Computed values

With r2SCAN+rVV10, we obtain for Cs2CuAuCl6 in I4/mmm a density of 4.55 g/cm3, an energy relative to the most stable decomposition products of -9 meV/atom and a cohesion energy of 3.15 eV atom⁻¹.

Calculations on rubidium nickel palladium fluoride (Rb2NiPdF6) in P4/mmm, tetragonal with r2SCAN+U yield a density of 5.07 g/cm3 and an energy relative to the most stable decomposition products of 11 meV/atom.

With r²SCAN, we obtain for gadolinium nickel antimonide (Gd2NiSb2) in P63mc, hexagonal a density of 8.26 g/cm3, an energy relative to the most stable decomposition products of 44 meV/atom, a cohesion energy of 4.62 eV atom⁻¹ and a total density of states (TDOS) at E_F of 0.08 per eV per atom.

With GGA-PBE, we obtain for μ-Fe7Mo6 a density of 9.54 g/cm3, an energy relative to the most stable decomposition products of -6 meV/atom, a cohesion energy of 5.57 eV atom⁻¹ and a total density of states (TDOS) at E_F of 0.99 per eV per atom.

Calculations on zincblende cadmium sulphide in F-43m, cubic with GGA-PBEsol yield a density of 4.831 g/cm3, an average distance from each atom to its closest neighbor of 2.527 Å, an a-axis lattice constant of 5.835 Å and a ⟨d⟩ from the S site to its 4 NNs of 2.527 Å. Experiment gives it a density of 4.83 g/cm³ (cubic, 298 K) and a = 5.832 Å (X-ray diffraction).

With r2SCAN+D4, we obtain for MoPTe in P63/mmc, hexagonal a density of 6.75 g/cm3 and an energy relative to the most stable decomposition products of 59 meV/atom.

With r²SCAN, we obtain for hexagonal ZrP in P63/mmc a density of 5.42 g/cm3, an energy relative to the most stable decomposition products of -266 meV/atom, a cohesion energy of 6.10 eV atom⁻¹ and a total density of states (TDOS) at E_F of 0.31 per eV per atom. In the lab, it shows a density of 5.57 g/cm³ (β, X-ray).

Calculations on Os2Ni3Si2O12 in C2/m, monoclinic with GGA-PBE yield a density of 7.32 g/cm3, an energy relative to the most stable decomposition products of 232 meV/atom, a cohesion energy of 5.35 eV atom⁻¹ and a total density of states (TDOS) at E_F of 0.64 per eV per atom.

With GGA-PBE, we obtain for scandium vanadium iridium boride (ScVIr5B3) in Cmmm, orthorhombic a density of 14.03 g/cm3, an energy relative to the most stable decomposition products of 91 meV/atom, a cohesion energy of 7.02 eV atom⁻¹ and a total density of states (TDOS) at E_F of 0.56 per eV per atom.

With r2SCAN+U, we obtain for lithium iron fluoride (Li2FeF4) in C2, monoclinic a density of 3.24 g/cm3 and an energy relative to the most stable decomposition products of 49 meV/atom.

Calculations on CdCuPS4 in Pna21, orthorhombic with r²SCAN yield a density of 3.84 g/cm3, an energy relative to the most stable decomposition products of 7 meV/atom and a cohesion energy of 3.35 eV atom⁻¹.

With r²SCAN, we obtain for intermetallic Mn2OsBe3 in P63/mmc, hexagonal a density of 8.09 g/cm3, an energy relative to the most stable decomposition products of 139 meV/atom, a cohesion energy of 4.49 eV atom⁻¹ and a total density of states (TDOS) at E_F of 0.48 per eV per atom.

Calculations on intermetallic Cs2RbAg3 in P-3m1, trigonal with r²SCAN yield a density of 3.58 g/cm3, an energy relative to the most stable decomposition products of 184 meV/atom and a cohesion energy of 1.60 eV atom⁻¹.

With r²SCAN, we obtain for molybdenum diarsenide (MoAs2) in C2/m, monoclinic a density of 8.02 g/cm3, an energy relative to the most stable decomposition products of -18 meV/atom, a cohesion energy of 4.06 eV atom⁻¹ and a total density of states (TDOS) at E_F of 0.32 per eV per atom.

Calculations on manganese dioxide (MnO2) in P42/m, tetragonal with r2SCAN+U yield a density of 3.46 g/cm3 and an energy relative to the most stable decomposition products of 27 meV/atom. Experiment gives MnO2 (rutile, P42/mnm) a density of 5.026 g/cm³.

Calculations on Ru2Be3 in P4/mbm with r²SCAN yield a density of 7.66 g/cm3, an energy relative to the most stable decomposition products of -36 meV/atom, a cohesion energy of 5.22 eV atom⁻¹ and a total density of states (TDOS) at E_F of 0.07 per eV per atom.